Simulation summary

When La2PTe [R-3m] is calculated with HSE06, the lowest zone-center optical phonon frequency (negative if imaginary) is 101.1 cm⁻¹.

We ran r2SCAN+SOC on holes in Sr4SbPO [I4mm] and found that its S at carrier concentration 1e+18 cm⁻³ and T = 900 K is 640 uV/K, its S at carrier concentration 1e+19 cm⁻³ and T = 900 K is 443 uV/K, its S at carrier concentration 1e+20 cm⁻³ and T = 900 K is 253 uV/K and its S at carrier concentration 1e+21 cm⁻³ and T = 900 K is 105 uV/K.

When Bi2CuSnSe5 [Cmc21] is calculated with r2SCAN+rVV10, the stiffness matrix element C11 is 80.8 GPa, the stiffness matrix element C12 is 32.1 GPa, the stiffness matrix element C13 is 21.4 GPa, the stiffness matrix element C22 is 61.8 GPa, the stiffness matrix element C23 is 21.5 GPa and the stiffness matrix element C33 is 48.7 GPa.

We ran r2SCAN on VPd6Cu [P4/mmm] and found that its 3d-projected electron count per V site in the occupied bands is 3.7, its V 3d-band center vs. EF (occupied states) is -2.11 eV, its 4d-projected electron count per Pd site in the occupied bands is 9.3, its Pd 4d-band center vs. EF (occupied states) is -2.89 eV, its 3d-projected electron count per Cu site in the occupied bands is 9.8 and its Cu 3d-band center vs. EF (occupied states) is -1.97 eV.

When Al3PAsSb [C222] is calculated with PBEsol, the computed VBM–CBM gap is 0.85 eV.

When Ti2CrNi9 [P4/mmm] is calculated with r2SCAN, the average interband dielectric loss factor ε″ over the 800–2500 nm band is 41.

We ran r2SCAN on CrBON [Pmc21] and found that its mh* along c is 1.1 mₑ and its hole mass along the a-axis is 10 mₑ.

We ran r2SCAN on ordered CdSiAs1.5P0.5 [C2] (temp. 300 K) and found that its wavenumber below which modes carry 50% of the heat in a polycrystal with 100 nm grains is 48 cm⁻¹ and its wavenumber below which modes carry 90% of the heat in a polycrystal with 100 nm grains is 146 cm⁻¹.

Measurements on C10H20N6NiO8S2 (P-1) at ambient pressure find a volume of 9.36 Å³/atom (293 K, diffraction). We ran LDA on C10H20N6NiO8S2 [P-1] (P = 2 GPa) (remark: doubtful: the cell isn't fully relaxed) and found that its average volume per atom is 7.9 A^3/atom.

We ran r2SCAN on Cu6ZnAl2 [C2/c] and found that its unscreened plasma frequency is 7.33 eV, its rms band velocity at the Fermi level is 10.6 ×10⁵ m/s, its ρ0λ product is 9.98 ×10⁻¹⁶ Ω m², its minimum plasma energy ħω_p is 6.97 eV, its max. plasma freq. is 7.52 eV and its electrical resistivity times electron mean free path (ρ·λ) for transport along the best axis is 9.36 ×10⁻¹⁶ Ω m².

When Rh(001) on TaN-ended Ta2N(11−21) (ε-Fe2N structure) is calculated with r2SCAN+rVV10, the interfacial separation is 1.91 Å.

We ran r2SCAN+rVV10 on AuInS2 [Ibam] and found that its K/G is 2.20, its longitudinal sound velocity is 2.69 km/s, its shear sound velocity is 1.43 km/s, its average sound speed v_avg is 1.60 km/s, its T_Debye is 165 K and its minimum lattice thermal conductivity is 0.37 W m⁻¹ K⁻¹.

We ran r2SCAN on Ta4NiAl [I422] and found that its average volume per atom is 16.3 A^3/atom.

When GeNbSi2C3Sn [Cm] is calculated with r2SCAN, the crystal density is 5.119 g/cc, the average nearest-neighbour interatomic distance is 1.989 Å, the unit cell dimension a is 6.195 Å, the cell parameter along the b axis is 6.982 Å, the unit-cell parameter c is 5.974 Å and the lattice angle β of the conventional cell is 109.0 deg.

When BaCuCoF6 [C2] is calculated with PBEsol, the shortest interatomic distance is 1.935 Å.

We ran HSE06+SOC on an Al0.6875In0.3125P/Ga0.375Al0.625As heterostructure, coherently strained to (001)-oriented GaAs and found that its conduction-band edge of the second layer above that of the first layer is 0.334 eV, its valence-band edge of the first layer above that of the second layer is -0.465 eV, its computed band gap of the first layer is 2.087 eV and its computed band gap of the second layer is 1.955 eV.

We ran r2SCAN+U on Mn2Cr3O12 [P21/c] and found that its crystal density is 3.22 g/cc and its energy above the convex hull of competing phases is 35 meV/atom.

We ran r2SCAN on NiIr5Ga6 [P2/m] and found that its mean Bader basin volume V_Bader of Ni is 11.9 Å^3, its mean Bader basin volume V_Bader of Ir is 18.1 Å^3 and its mean Bader basin volume V_Bader of Ga is 10.2 Å^3.

We ran r2SCAN on Ti4FeSb2 [I4/mcm] and found that its dNN(Fe–Fe) is 2.41 Å, its minimum titanium–iron bond distance d_min is 2.56 Å and its minimum titanium–antimony bond distance d_min is 2.85 Å.

We ran HSE06 on the oxygen vacancy in AlGeO3 [P-31m] and found that its trap level Et − Ev (+1/+2) is 1.50 eV, its trap depth Ec − Et (+1/+2) is 3.54 eV, its trap level Et − Ev (0/+1) is 1.75 eV and its trap depth Ec − Et (0/+1) is 3.29 eV.

We ran PBEsol+SOC on TaIrGa [P-62m] and found that its electron-phonon coupling strength is 0.46, its Σλ_ν/λ for the three lowest phonon branches (ν = 1–3) is 22 %, its SC transition temperature (Tc) is 0.73 K, its Tc^aniso is 1.0 K, its Tc (McMillan) is 0.81 K and its Tc^AD is 0.82 K.

When the (11-20) surface of NiPt [P3m1] (5.3 Å film) is calculated with MEAM (force field), the γ_surf is 2.05 J m-2.

We ran PBEsol on B7P2As3Sb2 [R3m] ((11-20) biaxial strain, ε = +1.2%) and found that its lowest zone-center optical phonon frequency (negative if imaginary) is 63.24 cm⁻¹.

We ran r2SCAN on Mg21.2Si21.2O46.2N11.5 glass (remark: a learned potential made the glass) and found that its static dielectric constant ε0 is 8.159.